Computed values

We ran DFT-r2SCAN on ZrFe2Pd8 (C2/m) and found that its plasma frequency is 3.00 eV, its rms Fermi velocity is 3.09 ×10⁵ m/s, its resistivity times mean free path is 20.2 ×10⁻¹⁶ Ω m², its lowest plasma frequency is 2.82 eV, its highest plasma frequency is 3.33 eV and its resistivity times mean free path along best axis is 18.1 ×10⁻¹⁶ Ω m². When NiCrSbO6 (P42nm) is calculated with r²SCAN+U, the hole mass (in the ab plane) is 1.7 m_e. We ran r²SCAN with HSE06 band edges on a vacant calcium site in Li4Ca(BO3)2 (Pnnm) (remark: further charges may be stable) and found that its zero phonon line (electron capture at charge -1) is 4.22 eV, its relaxation energy (electron capture at charge -1) is 1.52 eV, its mean phonon energy (electron capture at charge -1) is 94 meV, its lower bound on the Huang Rhys factor (electron capture at charge -1) is 16.2, its classical barrier to nonradiative capture (electron capture at charge -1) is 1.20 eV and its emission peak if radiative (electron capture at charge -1) is 2.70 eV. When Rb2ThCl8 (C2/m) is calculated with r²SCAN+rVV10, the band centre from the valence band top (filled shells, Cl 3p) is -1.45 eV. When Ca2Rh5Si4 (Fmmm) is calculated with DFT-r2SCAN, the states at the Fermi level per eV per atom of its element (Ca 3d) is 0.29, the states at the Fermi level per eV per atom of its element (Rh 4d) is 0.42 and the states at the Fermi level per eV per atom of its element (Si 3p) is 0.34. When Sr2CaIn3Bi6 (C2/m) ([001]–[010] shear strain: +3%) is calculated with PET-OMat-S (machine-learned potential) (remark: without LO-TO splitting), the highest zone-center phonon is 150 cm-1. We ran DFT-r2SCAN on SmAuGe (P63mc) and found that its plasma frequency is 1.61 eV, its rms Fermi velocity is 2.92 ×10⁵ m/s, its resistivity times mean free path is 80.1 ×10⁻¹⁶ Ω m², its lowest plasma frequency is 1.14 eV, its highest plasma frequency is 1.80 eV and its resistivity times mean free path along best axis is 67.5 ×10⁻¹⁶ Ω m². We ran DFT-r2SCAN on CaAuZn2 (Cmcm) and found that its volume is 19 Å³/atom. We ran HSE06+BSE on CsScGeBr6 (P312) and found that its binding energy of the lowest direct exciton is 1.215 eV, its energy of the lowest bright exciton is 2.674 eV and its refractive index at 589 nm with excitons is 2.226. When a neutral Cu-on-Pd antisite in LaPdCuZn (R3m) (32-atom cell, from the pure elements) is calculated with DFT-HSE06 (remark: doubtful: it includes the strain energy of another functional's geometry), the formation energy is 1.3 eV. We ran DFT-r2SCAN on Pt3Au2 (Cmcm) and found that its density is 20.06 g/cm³, its energy above competing phases is 40 meV/atom, its cohesive energy is 4.74 eV/atom and its states at Fermi level is 0.98 per eV per atom. We ran DFT-r2SCAN on LaMgB5O10 (P21/c) and found that its elastic constant (C44) is 99.1 GPa, its elastic constant (C55) is 84.6 GPa, its elastic constant (C66) is 99.2 GPa, its elastic constant (C15) is 41.7 GPa, its elastic constant (C25) is 5.6 GPa and its elastic constant (C35) is 3.7 GPa. We ran MEAM (force field) on TiPd3 (Pmmn) ((001) plane strained biaxially by +3%) and found that its volume is 15 Å³/atom. Experimentally, unstrained TiPd3 (Pm-3m) has a volume of 13.94 Å³/atom (diffraction). We ran DFT-r2SCAN on Sr2GeSi2 (C2/m) and found that its permittivity at 633 nm (ε1) is 5.4 and its permittivity at 633 nm (ε2) is 10. We ran r²SCAN+rVV10 and PBEsol+U on CrSbS3 (Pnma) and found that its strongest infrared line is 219 cm-1, its strongest infrared line's intensity is 355 km/mol, its total infrared intensity is 2213 km/mol and its highest polar longitudinal frequency is 365 cm-1. When La2Ag4Zn3Ga (P-4m2) is calculated with DFT-r2SCAN, the permittivity at 633 nm (ε1) is -11 and the permittivity at 633 nm (ε2) is 12. When LiCo6P4 (P-6m2) is calculated with DFT-r2SCAN, the calculated band gap is 0.0 eV. When Ti6Mo5Ni (Cmmm) is calculated with DFT-r2SCAN, the mean Bader basin volume (Ti) is 10.4 Å³, the mean Bader basin volume (Mo) is 20.6 Å³ and the mean Bader basin volume (Ni) is 17.7 Å³. When YSc2Ag (Pnma) is calculated with DFT-r2SCAN, the absorption of a small sphere in water (400 to 700 nm) is 24 μm²/μm³ and the absorption of a small sphere in water (700 to 1350 nm) is 5.6 μm²/μm³. We ran r²SCAN+rVV10 on NaZr2Cl6F2 (Immm) and found that its barrier to sliding is 4.66 meV/Å² and its barrier to sliding, at the harder gap if there are two is 4.66 meV/Å². When MgHgZn2Te4 (Amm2) ((010) plane strained biaxially by +2%) is calculated with DFT-HSE06, the calculated smallest direct gap is 1.175 eV, the energy relative to the unstrained cell is 6.045 meV/atom and the mean in-plane stress, positive in tension is 1.563 GPa. When a complex of hydrogen in an interstitial position and a vacant lanthanum site in hexagonal La2O3 is calculated with DFT-HSE06 (remark: the host may rearrange around v_La–H_i(+1); shallow levels aren't counted), the highest stable charge is 1 e. We ran r²SCAN+rVV10 with HSE06 band edges on substitutional nitrogen on the sulfur site in SrIn2S4 (Fddd) (Wyck. 32h, x/a = 0.01, y/b = 0.0, z/c = 0.16, allowed chemical potentials that minimize the defect's E_f) and found that its formation energy with Fermi level at valence band top (charge +3) is 2.55 eV, its formation energy with Fermi level at valence band top (charge +2) is 2.31 eV, its formation energy with Fermi level at valence band top (charge +1) is 3.47 eV, its formation energy with Fermi level at valence band top (charge 0) is 3.23 eV and its formation energy with Fermi level at valence band top (charge -1) is 4.41 eV. We ran DFT-PBEsol on the (101) surface plane of La3W2N6 (I4/mmm) (7.8 Å thick layer) and found that its density of states within about 0.2 eV of the Fermi level is 0.278 states/eV per atom. We ran DFT-r2SCAN on LaMgAuGa (F-43m) and found that its volume is 23 Å³/atom. When FeAl7Mo8O24 (Pm) is calculated with r²SCAN+U, the largest atomic moment is 3.70 μB, the magnetisation is 0.00 T and the lead of parallel spins over the best other order is -106 meV per magnetic atom. We ran DFT-HSE06 on Cd3ZnSeTe3 (Cm) and found that its calculated band gap is 1.3 eV. We ran r²SCAN+U on TlCuPO4 (C2/c) and found that its mean spins with what they induce (Cu) is 1 μB. We ran r²SCAN+rVV10+SOC on Cs2Pd3S4 (Fmmm) (remark: doubtful: it includes the strain energy of another functional's geometry) and found that its formation energy is -0.9 eV/atom. We ran DFT-r2SCAN on LaPdAlGe2 (I-4m2) and found that its interband ε2 (0.5 eV) is 50, its interband ε2 (0.75 eV) is 27, its interband ε2 (1 eV) is 29, its interband ε2 (1.25 eV) is 23, its interband ε2 (1.5 eV) is 22 and its interband ε2 (2 eV) is 18. We ran DFT-r2SCAN on stibiopalladinite (Pd5Sb2) and found that its resistivity times mean free path along worst axis is 41.3 ×10⁻¹⁶ Ω m². When Pd3Ge (I4/mcm) is calculated with DFT-r2SCAN, the colour CIELAB (L*) is 83, the colour CIELAB (a*) is -2, the colour CIELAB (b*) is 5 and the colour CIELAB (C*) is 5.